DFT-r2SCAN predicts that beta-gallium sesquioxide (Ga2O3) has an equilibrium volume at 300 K of 10.60 A^3/atom, a density at 300 K of 5.87 g cm⁻³, a static bulk modulus B0 of 181 GPa, a bulk modulus at 0 K of 177 GPa, a bulk modulus at 300 K of 176 GPa and a heat capacity Cp at 300 K of 92.5 J/(mol K). As measured, Ga2O3 (C2/m) has a volume of 10.44 Å³/atom (273 K, diffraction), a density of 5.88 g/cm³ (beta), a bulk modulus of 202 GPa (β) and a heat capacity of 91.8 J/(mol K) (298 K).

PBEsol, harmonic, at constant volume gives Hf₄NbGe₄ (Pnma) (element: Ge) a harmonic Cv(298 K) from PBEsol of 211.5 J/(mol K).